At the r²SCAN level, Ba4PbTi3O12 (Im-3m) shows a Ba-site V_zz of 5.50 ×10²¹ V/m², a (V_xx − V_yy)/V_zz at the Ba site of 0.00, a magnitude of the Ba quadrupole coupling constant of 31.4 MHz, a highest ν_NQR(Ba) of 15.7 MHz, a Pb-site V_zz of 0.00 ×10²¹ V/m² and a Ti-site V_zz of -2.79 ×10²¹ V/m². At the r2SCAN with HSE06 band edges level, a phosphorus-on-nitrogen substitution in hexagonal magnesium cyanamide (P63/mmc) (remark: further charges may be stable) shows a 0–0 transition energy for electron capture starting from charge state +1 of 3.86 eV, a lattice reorganization energy λ (e⁻ capture, initial q = +1) of 0.76 eV, an average phonon energy for electron capture in charge state +1 of 95 meV, a lower limit of the Huang-Rhys parameter for electron capture at q = +1 of 8.0, a classical ΔE_b for nonradiative electron capture at charge +1 of 3.18 eV and a PL band maximum ħω_max for radiative capture of a CBM electron in charge state +1 of 3.10 eV. At the GGA-PBEsol level, D019 MoCo3 (P63/mmc) (+1% biaxial strain in the (0001) plane) shows an atomic volume of 11.2 Å3/atom. In experiments on unstrained MoCo3 (P63/mmc), the volume is 11.69 Å³/atom (diffraction). According to r²SCAN, SrGa2Ge (Pnma) has an unscreened plasma energy of the conduction electrons of 2.79 eV, a minimum principal-axis bare plasma energy ħω_p,min of 1.64 eV, a lowest plasmon energy of 12.79 eV, a plasmonic figure of merit −ε′/ε″ at 633 nm of 0.03, a percentage of solar radiation absorbed by an opaque slab of 41 % and a daylight transmittance of a 10 nm film of 20 %. According to r2SCAN+rVV10 shifted to the HSE06 gap, NbSe2IBr (P-1) has an index of refraction at 589 nm for light polarized 16° from the c-axis of 2.71, a refractive index at 589 nm nearly normal to the bc plane of 3.02 and a real part of the refractive index at 589 nm with the electric field 9° off the b axis of 3.10. According to r2SCAN, against HSE06's band edges, a sodium interstitial defect in forsterite (magnesium orthosilicate) (Pnma) has an E_C − E_D of 0.71 eV and a deepest defect transition level, from the nearer of the VBM and CBM of 0.71 eV. According to HSE, ZrPd2 (P6222) has a computed band gap E_g of 0.00 eV. At the r²SCAN level, Cd3BeO4 (Pmn21) shows a mean Bader atomic volume of cadmium of 16.4 Å^3, a mean Bader atomic volume of beryllium of 1.4 Å^3 and a mean Bader atomic volume of oxygen of 13.7 Å^3. At the GGA-PBEsol level, monoclinic VAu(100) surface (P21/m) (10.9 Å thick layer) shows an average nearest-neighbor distance ⟨d_NN⟩ of 2.543 Å, a slab thickness between the outermost nuclei of 10.24 Å and a minimum distance between any two atoms of 2.336 Å. According to r²SCAN, orthorhombic ScAgZnSn (Pmmm) has an atomic volume of 19.2 Å3/atom. According to r²SCAN, Mn2Co2NiRhAl2 (P-4m2) has a λ_dip (reflectance) of 440 nm and a reflectivity at the dip of 45 %. At the r²SCAN level, orthorhombic YReBeB3 (Pbam) shows a shear modulus of 179 GPa and a Young modulus of 414 GPa. At the r²SCAN level, cubic Fr2TlPdF6 (Fm-3m) shows a spacing between the uppermost valence band and the next one of like spin of 1.56 eV. According to r2SCAN+rVV10, a cubic ZnS(111)A/trigonal SnS2(0001) stack has a shortest interfacial contact distance of 2.64 Å and an interface dipole barrier of -0.198 eV. At the r²SCAN level, K6CdO4 (P63mc) (at 300 K) shows a κ_ph of 1.6 W m⁻¹ K⁻¹, a κ_lat without phonon-isotope scattering of 1.6 W m⁻¹ K⁻¹, a κ_L at 100 nm grain size of 1.3 W m⁻¹ K⁻¹, a lattice component of thermal diffusivity of 0.80 mm²/s, an isochoric volumetric heat capacity of 1.96 MJ/(m³ K) and a heat-capacity-weighted anharmonic phonon linewidth as a percentage of frequency of 5.9. At the r²SCAN level, tetragonal La2Pt4Ga3Sn (P-4m2) shows a spectral width of the hyperbolic regime of 0.00 eV and a ⟨ε_2^inter⟩ (800–2500 nm) of 42. According to r2SCAN with HSE06 band edges, Sc5Si3 on top of AlGaN2(000-1) (remark: this method failed its lab check) has a Φ_Bn of 1.59 eV and a Φ_Bp of 2.59 eV. According to r2SCAN with HSE06 band edges, a hydrogen interstitial defect in tetragonal PTO has an E(+1/−1) - E_VBM of 2.71 eV and an E_CBM - E(+1/−1) of 0.35 eV. At the r²SCAN level, orthorhombic Au2GeSb (Pmmn) shows an unscreened plasma energy of the conduction electrons of 6.87 eV, a lowest plasmon energy of 12.87 eV, a plasmonic figure of merit −ε′/ε″ at 633 nm of 0.95, a percentage of solar radiation absorbed by an opaque slab of 24 %, a daylight transmittance of a 10 nm film of 21 % and a spectral width of the hyperbolic regime of 0.00 eV. At the r²SCAN level, orthorhombic La2Ir2Au (Immm) shows an absorption cross section per particle volume (C_abs/V) for a small sphere immersed in water, 400 to 700 nm of 11 μm²/μm³ and an absorption cross section per particle volume (C_abs/V) for a small sphere immersed in water, 700 to 1350 nm of 5.8 μm²/μm³. At the HSE level, an iridium-on-cobalt substitution in cubic V6RhCo (Pm-3) (substitution level 1/4) shows a substitutional energy of -2.36 eV. At the r²SCAN level, monoclinic Pb3Bi2O8 (C2/m) shows a shortest Pb–O distance of 2.14 Å and a shortest Bi–O distance of 2.26 Å. At the r²SCAN level, monoclinic Sc4RhIr (C2/c) shows a total spin moment (SOC included) of 0.41 μB per formula unit. According to r2SCAN+rVV10, monoclinic Y4GeBiTe2 (P2/m) has a second-order elastic constant C46 of 18.4 GPa. According to r2SCAN with spin–orbit coupling, conduction electrons in tetragonal gold monochloride (I41/amd) has a maximum S²σ/τ at 300 K for abs(S) ≥ 100 μV/K of 1.6 ×10¹⁰ W/(m K² s) and a maximum S²σ/τ at 600 K for abs(S) ≥ 100 μV/K of 4.5 ×10¹⁰ W/(m K² s). According to r²SCAN, SrAg2SiSeS3 (P1) has an α_e of 1.25, a polaronic binding energy of a conduction electron of 28 meV, an e⁻ polaron eff. mass of 0.34 m₀, a hole Fröhlich coupling constant of 1.54, a h⁺ polaron binding energy of 35 meV and a polaron effective mass m_p* (holes) of 0.55 m₀. According to r²SCAN, cubic Nd3S4 (I-43d) has a Drude plasma energy ħΩ_p of 2.51 eV, a v_F,rms of 2.78 ×10⁵ m/s and a bulk resistivity × electron mean free path of 22.8 ×10⁻¹⁶ Ω m². According to WC, tetragonal platinum(110) surface (I4/mmm) (16.6 Å thick layer) (remark: doubtful: it includes the strain energy of another functional's geometry) has a surface energy γ of 1.72 J/m^2. In experiments on Pt (Fm-3m), the mean surface energy is 2.28 J/m² (at the melting point). At the r2SCAN+U level, orthorhombic bismuth cobaltite (Pnma) shows a shortest Co–O distance of 1.91 Å and a shortest Bi–O distance of 2.23 Å. At the HSE level, a hydrogen interstitial defect complexed with an aluminum vacancy defect in θ-aluminum oxide (C2/m) shows a pairing energy for (Vac_Al–H_i) (q = +1) from Vac_Al (q = 0) + H_i (q = +1) (positive = bound) of 0.96 eV, a pairing energy for (Vac_Al–H_i) (q = 0) from Vac_Al (q = -1) + H_i (q = +1) (positive = bound) of 1.80 eV and a pairing energy for (Vac_Al–H_i) (q = -1) from Vac_Al (q = -2) + H_i (q = +1) (positive = bound) of 2.65 eV. At the r²SCAN level, the Mössbauer hyperfine parameters of 119Sn in tetragonal Pd9Cu2Sn (P4/mmm) shows an isomeric shift of Sn referred to CaSnO3 or SnO2 of 1.53 mm/s, a quadrupole splitting (QS) at the Sn site of 0.17 mm/s, a Sn-site V_zz of -2.00 ×10²¹ V/m² and a (V_xx − V_yy)/V_zz at the Sn site of 0.00. At the r²SCAN level, YZn3N3 (P63/mmc) shows an upper limit of the phonon spectrum of 627 1/cm, a phonon band centre of 301 1/cm, a Debye temperature θ_D from the average phonon frequency of 577 K, a maximum phonon gap of 29 1/cm, a zero-point vibrational energy (ZPVE) of 55.9 meV per atom and a heat capacity per unit mass at constant volume and 298 K of 0.436 J/g·K.